Computed values

CaEu4N3 (space group C2/m) | r²SCAN | largest atom-resolved magnetic moment: 6.59 μ_B | magnetization: 1.95 T | spin polarization ratio at the Fermi energy (absolute value): 95 % | energy gain of the FM state over the most stable alternative spin configuration: 16 meV per magnetic atom
SnSc₃ (space group Pm3̄m, no. 221) | GGA-PBE | largest atom-resolved magnetic moment: 0.49 μ_B | magnetization: 0.26 T | spin polarization ratio at the Fermi energy (absolute value): 24 % | energy gain of the FM state over the most stable alternative spin configuration: 21 meV per magnetic atom
vanadium(III) oxyfluoride (VOF) (space group Pmn2₁, no. 31) | r2SCANh | largest atom-resolved magnetic moment: 1.51 μ_B | magnetization: 0.71 T | energy gain of the FM state over the most stable alternative spin configuration: 3 meV per magnetic atom
CsCoO2 (space group Pna21) | r2SCAN+U | largest atom-resolved magnetic moment: 2.69 μ_B | magnetization: 0.00 T | energy gain of the FM state over the most stable alternative spin configuration: -272 meV per magnetic atom [experiment: CsCoO2 (Cmce): ordered moment = 2.628 μB (for Co, 300 K, neutron powder diffraction)]
Ni₅Co₇Lu₆ (space group R3̄m, no. 166) | r²SCAN (remark: the magnetic order is undecided) | largest atom-resolved magnetic moment: 1.67 μ_B | magnetization: 0.41 T | spin polarization ratio at the Fermi energy (absolute value): 33 % | energy gain of the FM state over the most stable alternative spin configuration: 2.5 meV per magnetic atom
Eu2CoSi2O7 (space group P-421m) | r2SCANh | largest atom-resolved magnetic moment: 6.80 μ_B | magnetization: 0.78 T | energy gain of the FM state over the most stable alternative spin configuration: -13 meV per magnetic atom
La2MnVO6 (space group C2/m) | r2SCAN+U | largest atom-resolved magnetic moment: 4.09 μ_B
U₃AsN₄ (space group R3̄m, no. 166) | r²SCAN | largest atom-resolved magnetic moment: 0.92 μ_B | magnetization: 0.28 T | spin polarization ratio at the Fermi energy (absolute value): 100 % | energy gain of the FM state over the most stable alternative spin configuration: 10 meV per magnetic atom
Gd2AlGe6 (space group C2/m) | r²SCAN | largest atom-resolved magnetic moment: 7.08 μ_B | magnetization: 0.00 T | spin polarization ratio at the Fermi energy (absolute value): 0.0 %
CrPbCs₂Cl₆ (space group I4/mmm, no. 139) | r2SCAN+U+rVV10 (remark: the magnetic order is undecided) | largest atom-resolved magnetic moment: 3.45 μ_B | magnetization: 0.00 T | energy gain of the FM state over the most stable alternative spin configuration: -1 meV per magnetic atom
NbCr₅Li₃F₁₈ (space group P321, no. 150) | r2SCAN+U (remark: the magnetic order is undecided) | largest atom-resolved magnetic moment: 3.15 μ_B | magnetization: 0.30 T | energy gain of the FM state over the most stable alternative spin configuration: -5 meV per magnetic atom
chromium(II) fluoride (CrF₂) (space group P2₁/c, no. 14) | HSE | largest atom-resolved magnetic moment: 3.13 μ_B | magnetization: 0.00 T | energy gain of the FM state over the most stable alternative spin configuration: -4 meV per magnetic atom [experiment: ordered moment = 3.96 μB (distorted rutile, for Cr)]